At the r²SCAN + SOC level, ordered Cd0.5Zn0.5S (#33) shows a ΔSO of 0.050 eV, a hole-band spin splitting of 0.00 meV and a conduction-band spin splitting of 0.00 meV.
According to r²SCAN, Ag2Ca2Si (#71) has a Vzz at the Ca nucleus of 0.95 ×10²¹ V/m², an EFG asymmetry parameter η at the Ca site of 0.24, a magnitude of CQ(Ca) of 0.937 MHz, a maximum calcium nuclear quadrupole resonance (NQR) frequency of 0.200 MHz, a Vzz at the Ag nucleus of 18.6 ×10²¹ V/m² and an EFG asymmetry parameter η at the Ag site of 0.07.
According to rVV10, a two-dimensional crystal of ordered BiSbS1.5Te1.5 (#10) (2 layers) has a cleavage energy of 0.38 J m⁻².
At the r²SCAN+rVV10 level, Sc2Se2Te (#166) shows a hole eff. mass (directional harmonic avg.) of 0.284 m_e.
At the r²SCAN with HSE06 band edges level, the V_O defect in DyBa2SbO6 (#225) (remark: further charges may be stable) shows a no-phonon line energy for electron trapping by the defect in charge state +1 of 2.98 eV, a dFC (electron capture, initial charge state +1) of 1.25 eV, an average phonon energy for electron capture in charge state +1 of 56 meV, a Huang–Rhys factor (lower bound) for electron capture in the +1 charge state of 22.4, a classical electron capture barrier for charge state +1 of 0.60 eV and a luminescence band maximum for radiative capture of an electron by the defect with charge +1 of 1.73 eV.
At the r²SCAN level, Sn2Zr2Hf (#127) shows a CIE 1976 lightness of 74, an a* value of 3, a CIELAB b* of 2 and a CIELAB chroma C* of 3.
According to HSE, CaMn2(P2O7)2 (P1) has a highest Mn on-site moment magnitude within atom-centered spheres of 3.34 Bohr magnetons.
According to r²SCAN, TiPdPt14 (P4/mmm) has a D(EF) of 1.30 per eV per atom.
At the r²SCAN level, Pt4CuZn8 (Pmm2) shows a D(EF) of 0.23 per eV per atom.
According to r²SCAN + SOC, SnMgYb (#189) (remark: The undoped crystal's own electrons and holes change the coefficient by 10 μV/K or more up to 10²¹ per cm³ at 300 K, up to 10²¹ at 600 K and up to 10²¹ at 900 K, and the second set's often at heavier doping and lower temperature too. Those values, of which some even have their sign reversed, hang on the overlap, and on giving electrons and holes the same relaxation time. r2SCAN can close a real gap; The holes are so heavy that they may hop rather than move in bands, which the calculation assumes) has an a-axis Seebeck coefficient αa (undoped, T = 300 K) of -90 uV/K, an a-axis Seebeck coefficient αa (undoped, T = 600 K) of -114 uV/K, an a-axis Seebeck coefficient αa (undoped, T = 900 K) of -92 uV/K, an intrinsic Seebeck coefficient along the c axis at 300 K of -123 uV/K, an intrinsic Seebeck coefficient along the c axis at 600 K of -113 uV/K and an intrinsic Seebeck coefficient along the c axis at 900 K of -89 uV/K.
At the r²SCAN level, NiAs-type niobium(II) sulfide (-1.5% biaxial strain in the (10-10) plane) (remark: without LO-TO splitting) shows a highest Γ-point phonon frequency of 393 cm-1.
According to r²SCAN, VNi6Si (P4/mmm) (remark: metallic, and in good metals electrons carry most of the heat) has a K/μ of 2.13, a speed of longitudinal sound waves of 6.78 km s⁻¹, a speed of sound (transverse waves) of 3.65 km s⁻¹, a mean sound speed of 4.07 km s⁻¹, a Debye temperature θD of 551 K and a minimal lattice thermal conductivity (k_min) of 1.6 W/m·K.
At the r²SCAN level, SnCdCu2Se2S2 (#5) shows an average second-order on-site IFC of Cu atoms of 56 N/m, an average second-order on-site IFC of Cd atoms of 87 N/m, an average second-order on-site IFC of Sn atoms of 187 N/m, an average second-order on-site IFC of Se atoms of 123 N/m and an average second-order on-site IFC of S atoms of 135 N/m.
According to r²SCAN, Cu3Ag (P21/m) has a bulk modulus B0 of 139 GPa.
At the r²SCAN level, crystalline Ta3W on amorphous ZrO2 with 2 O/nm² between them (remark: a learned potential made the glass) shows a vacuum work function of the electrode cleaved from the insulator of 4.120 eV and a work of separation W_sep without relaxation of 3.435 J m⁻².
At the WC level, BiOF (bismuth oxide fluoride) (#166) (on the lattice of ErOF) shows a computed band-gap energy of 2.63 eV. Measurements on unstrained BiOF (P4/nmm) find a band gap of 3.64 eV (optical gap).